CsTe4 in #14 | r²SCAN+rVV10 | bulk modulus B_0: 18 GPa
Mo3Se4 in #148 | r²SCAN | average on-site force constant of Mo: 227 N/m | average on-site force constant of Se: 131 N/m
C18H9BBrF2N3 in P-1 | HSE | calculated E_g^dir: 2.22 eV | calculated SOC-corrected band gap: 2.13 eV
InIr4Se8 in #216 | r²SCAN | shear modulus of elasticity: 22.2 GPa | E: 60.5 GPa | Poisson ratio: 0.36 | volumetric mass density: 8.38 g/cc | bulk modulus (K): 72.9 GPa | A^U: 0.44
SnH5C2PO3 in #9, hole transport | HSE06 + spin-orbit coupling | Seebeck coefficient at 900 K and a carrier concentration of 1e+18 cm⁻³: 819 μV K⁻¹ | Seebeck coefficient at 900 K and a carrier concentration of 1e+19 cm⁻³: 620 μV K⁻¹ | Seebeck coefficient at 900 K and a carrier concentration of 1e+20 cm⁻³: 422 μV K⁻¹ | Seebeck coefficient at 900 K and a carrier concentration of 1e+21 cm⁻³: 221 μV K⁻¹
amorphous As45Te55 | r²SCAN+rVV10 (remark: a learned potential made the glass; this method failed its lab check; its conductivities tend to be low) | Allen-Feldman thermal conductivity at 600 K: 0.142 W/mK
ilmenite-type magnesium metagermanate, (10-10) biaxial strain, ε_∥ = +3%, ε_⊥ = 0 | mBJ | calculated minimum direct band gap: 5.661 eV; vs observed: unstrained MgGeO3 (Pbca): optical gap = 5.68 eV (polycrystal, 295 K, diffuse reflectance)
AlPSe in #12, T = 600 K | r²SCAN+rVV10 | intragrain lattice thermal conductivity along a for a grain size of 100 nm: 0.84 W/mK | intragrain lattice thermal conductivity along b for a grain size of 100 nm: 8.5 W/mK | lattice thermal conductivity along the c axis within a single 100 nm grain: 2.4 W/mK
Rb2Sn2O3 in #166, electrons in the conduction band | HSE06 + spin-orbit coupling | Seebeck coefficient at 300 K and a carrier concentration of 1e+18 cm⁻³: -367 μV K⁻¹ | Seebeck coefficient at 300 K and a carrier concentration of 1e+19 cm⁻³: -185 μV K⁻¹ | Seebeck coefficient at 300 K and a carrier concentration of 1e+20 cm⁻³: -78 μV K⁻¹ | Seebeck coefficient at 300 K and a carrier concentration of 1e+21 cm⁻³: -27 μV K⁻¹
amorphous In46Ga27Zn27 oxide | r²SCAN+rVV10 (remark: a learned potential made the glass; this method failed its lab check; its conductivities tend to be low) | AF thermal conductivity at 300 K: 0.795 W/mK | 300 K thermal diffusivity: 0.308 mm²/s
Ba3CeInS6 in R-3c | HSE | calculated E_g^dir: 3.15 eV
Pd2C in #140, constrained to the Pd2B lattice | PBEsol+SOC | electronic DOS in a window of about ±0.2 eV centered on the Fermi energy: 0.505 states/eV per atom
Nb3Rh in P4/mmm | GGA-PBEsol | electronic DOS in a window of about ±0.2 eV centered on the Fermi energy: 0.877 states/eV per atom | mean magnitude of the group velocity on the Fermi surface: 3.869 10⁵ m/s | G_VRH: 71.99 GPa | Young's modulus (Voigt–Reuss–Hill average): 194.3 GPa | energy relative to the Pm-3n phase: 51.15 meV per atom | Poisson's ratio (Hill): 0.349
CdCl2(0001) (R-3m) deposited on Pr2O3(0001) (P-3m1), lattice match 2 | r²SCAN+rVV10 with HSE06 band edges (remark: 4f levels left out) | valence band discontinuity ΔE_v (positive if higher in CdCl2): -2.18 eV | conduction band discontinuity ΔE_c (positive if higher in CdCl2): -2.52 eV
K2PbMgO4 in #10 | r²SCAN shifted to the HSE06 gap | E_onset (direct absorption, α = 1/μm): 3.16 eV | calculated absorption threshold measured from the band-gap energy: 0.41 eV | E_onset (direct absorption, α = 10/μm): 3.84 eV | direct absorption coefficient at 589 nm: 0.00 per μm | ideal solar cell efficiency for a 0.5 μm thick absorber with direct absorption only: 2.6 %
titanium(III) oxyfluoride in #59 | r²SCAN+U+rVV10 | energy above the convex hull: 21 meV per atom | volumetric mass density: 4.07 g/cc; vs observed: TiOF (rutile, P42/mnm): density = 4.22 g/cm³ (X-ray density, X-ray cell)
TiHfNbC3 in #107, (110) facet, 8.9 Å slab | r²SCAN | mean NN distance: 2.157 Å | film thickness measured between the outermost atomic centers: 6.881 Å | shortest interatomic contact: 2.062 Å
2D heterostructure GeH/PbBi2Te4 | r²SCAN+rVV10 with HSE06 band edges (remark: this method failed a lab check: barrier for holes) | valence band discontinuity ΔE_v (positive if higher in PbBi2Te4): -0.449 eV
Y2CuIn3 in #8 | r²SCAN | first-neighbor distance r(Cu–In): 2.63 Å | first-neighbor distance r(Y–Cu): 3.19 Å | first-neighbor distance r(Y–In): 3.19 Å
palladium diantimonide in #205, (110) facet, terminated by half a plane of Sb, with PdSb beneath | r²SCAN | surface energy γ: 0.9 J/m²
NaGdGeO4 in #62, T = 300 K | r²SCAN | upper cut-off frequency enclosing 50% of the integrated spectral thermal conductivity κ(ω) for 100 nm grains: 65 1/cm | upper cut-off frequency enclosing 90% of the integrated spectral thermal conductivity κ(ω) for 100 nm grains: 169 1/cm
Zr2Ru3Sb2 in #160, (10-11) facet, Zr-terminated, with Ru, Sb, Ru, Zr and Ru beneath, from the bulk band edges | HSE | surface electron affinity: 1.9 eV
VGe2 on InAlAs2(110) | r²SCAN | interfacial energy per unit area (γ_int): 1.23 J/m²
Ti2VN3 in P21/m, (010) surface, 5.9 Å film | optB88-vdW | vacuum work function: 3.5 eV
Na3Dy2BiTe6 in C2/m | r²SCAN+rVV10 | electron effective mass at 16° from c*: 0.63 m_e | electron m* at 16° relative to the a axis: 0.87 m_e | effective mass of electrons along the crystallographic b axis: 0.90 m_e
Ba3Ag2Sn2 in C2/m | r²SCAN | optical dielectric constant (real part, 633 nm): 3.2 | ε″(633 nm): 15
CoGaBrCl4 in #2 | r²SCAN+U+rVV10 | magnitude of e²qQ/h at the Ga site: 31.0 MHz | max. NQR freq. (Ga): 16.4 MHz | main component V_zz of the EFG tensor at Br: -24.3 ×10²¹ V/m² | asymmetry parameter of the electric field gradient at Br: 0.04 | magnitude of e²qQ/h at the Br site: 181 MHz | max. NQR freq. (Br): 90.6 MHz
Ag3OsBr2Cl6 in #12 | r²SCAN+rVV10 | main component V_zz of the EFG tensor at Br: -20.7 ×10²¹ V/m² | asymmetry parameter of the electric field gradient at Br: 0.92 | magnitude of e²qQ/h at the Br site: 155 MHz | max. NQR freq. (Br): 87.5 MHz
ordered Hf0.5Ti0.5Rh in #123 | r²SCAN (remark: metallic, and in good metals electrons carry most of the heat) | bulk-to-shear modulus ratio: 3.75 | P-wave velocity V_P: 4.88 km/s | transverse speed of sound: 2.17 km/s | v_m: 2.44 km/s | θ_D: 290 K | κ_ph,min: 0.81 W/mK
amorphous ZrO (atomic ratio Zr:O = 33.3:66.7), Ca at an interstitial site (Ca_i) | HSE (remark: this method failed its lab check; a learned potential made the glass; the carrier often lies away from the defect) | SD of the (+2/+1) level above E_V over sites: 0.15 eV | SD of the (+1/0) level above E_V over sites: 0.10 eV
SiTe in Cmc21 | DD-RSH-CAM with spin-orbit coupling | calculated difference between the lowest direct and fundamental band gaps (E_dir − E_g) in DD-RSH-CAM: 0.11 eV
Sr2F5 in #72 | r²SCAN | 11 component of the elastic stiffness tensor in Voigt notation: 129 GPa | 12 component of the elastic stiffness tensor in Voigt notation: 44.3 GPa | 13 component of the elastic stiffness tensor in Voigt notation: 52.3 GPa | 22 component of the elastic stiffness tensor in Voigt notation: 106 GPa | 23 component of the elastic stiffness tensor in Voigt notation: 47.5 GPa | 33 component of the elastic stiffness tensor in Voigt notation: 163 GPa